First-principles data

Task: estimate the rev-vdW-DF2 result for SnAgAs (space group R-3m, No. 166).
Answer: formation energy 0.1 eV per atom

Task: estimate the r²SCAN+rVV10 result for NpCd2Na3Se6 (space group C2/m, No. 12).
Answer: cohesive energy 3.40 eV/atom, density 5.76 g/cm³ and formation energy with spin-orbit coupling -1.140 eV/atom

Q: What does r²SCAN+rVV10 give for PuO8I2 (space group P21/c, No. 14)?
A: The energy above hull is 0.0 meV/atom, the cohesive energy is 3.90 eV/atom, the density is 6.06 g/cm³ and the formation energy with spin-orbit coupling is -1.243 eV/atom.

Task: estimate the r2SCAN meta-GGA result for PtCdF6 (space group R-3, No. 148) (remark: doubtful: two programs disagree under PBEsol).
Answer: mean distance to the nearest neighbour 1.979 Å, lattice constant a 5.105 Å, lattice constant c 14.66 Å and mean distance from the Pt site to its 6 nearest neighbours 1.943 Å
As measured, it has a = 5.118, c = 14.623 Å (diffraction).

Q: What does r²SCAN+rVV10 give for Fm-3m CrN(100) covered by Fm-3m Al(100) (remark: this method failed a lab check: work of separation)?
A: The work of separation is 1.83 J/m².

Task: estimate the r²SCAN+rVV10 result for Sb3AsS6 (space group Pmc21, No. 26).
Answer: density 4.38 g/cm³, energy above competing phases 20 meV/atom and cohesive energy 3.25 eV/atom

Task: estimate the r²SCAN+U result for VZr15O32 (space group P1, No. 1).
Answer: elastic constant (C11) 348 GPa, elastic constant (C12) 167 GPa, elastic constant (C13) 171 GPa, elastic constant (C22) 333 GPa, elastic constant (C23) 105 GPa and elastic constant (C33) 285 GPa

Q: What does r²SCAN+rVV10 give for SnSr3N (space group Pm-3m, No. 221) (remark: without LO-TO splitting)?
A: The highest zone-center phonon is 241 cm⁻¹.

Task: estimate the HSE06 with r²SCAN's spin-orbit shift result for a Mo0.75W0.25Se2/HfSSe van der Waals heterostructure.
Answer: theoretical lower sheet's gap 1.41 eV and theoretical upper sheet's gap 1.78 eV

Q: What does r2SCAN meta-GGA give for CoNdSi (space group P4/nmm, No. 129)?
A: The shear modulus is 42 GPa and the Young's modulus is 105 GPa.

Task: estimate the r²SCAN+rVV10 and r²SCAN result for GaInAg2Te2Se2 (space group C2, No. 5).
Answer: largest shear thickness coupling k2 2.8 %, largest clamped film e31f 0.26 C/m² and largest harvesting figure 0.6 GPa

Q: What does r²SCAN+SOC give for parkerite-type Bi2Rh3S2 (remark: The undoped crystal's own electrons and holes change the coefficient by 10 μV/K or more up to 10²¹ per cm³ at 300 K, up to 10²¹ at 600 K and up to 10²¹ at 900 K, and the second set's often at heavier doping and lower temperature too. Those values, of which some even have their sign reversed, hang on the overlap, and on giving electrons and holes the same relaxation time. r2SCAN can close a real gap)?
A: The undoped Seebeck coefficient (third, 300 K) is -13 μV/K, the undoped Seebeck coefficient (third, 600 K) is -20 μV/K and the undoped Seebeck coefficient (third, 900 K) is -26 μV/K.

Task: estimate the r²SCAN+rVV10 result for C9H5CrNO4 (space group P21/c, No. 14).
Answer: mean Bader basin volume (N) 11.6 Å³, mean Bader basin volume (H) 6.0 Å³, mean Bader basin volume (Cr) 8.0 Å³, mean Bader basin volume (C) 9.8 Å³ and mean Bader basin volume (O) 17.5 Å³

Task: estimate the r2SCAN meta-GGA result for Al2CuAgSe4 (space group I-42m, No. 121).
Answer: isochoric specific heat at 298 K 0.341 J/(g K)

Task: estimate the r²SCAN+SOC result for AlInZnTe3Se (space group P1, No. 1).
Answer: undoped Seebeck coefficient with scattering by density of states (900 K) -169 μV/K

Task: estimate the r²SCAN+rVV10 result for In2GeTe (space group I-42d) (at 300 K).
Answer: lattice thermal conductivity 5.4 W/(m K), isotopically pure lattice thermal conductivity 5.4 W/(m K), lattice thermal conductivity in 100 nm grains 2.8 W/(m K), lattice thermal diffusivity 4.3 mm²/s, isochoric heat capacity 1.24 MJ/(m³ K) and heat capacity weighted anharmonic linewidth percent of frequency 1.0